DFT results

compound	symmetry	case	lab value	functional	cell volume per atom [A^3/atom]
MnB₂	P6/mmm, No. 191	+1.2% uniaxial strain along [0001]	unstrained MnB2 (P6/mmm): volume = 7.93 Å³/atom (diffraction)	DFT (PBEsol)	7.5
InGa₂TeSe₂	P3m1, No. 156	-	-	PET-OMAD-S+D3(BJ) (machine-learned potential)	26.0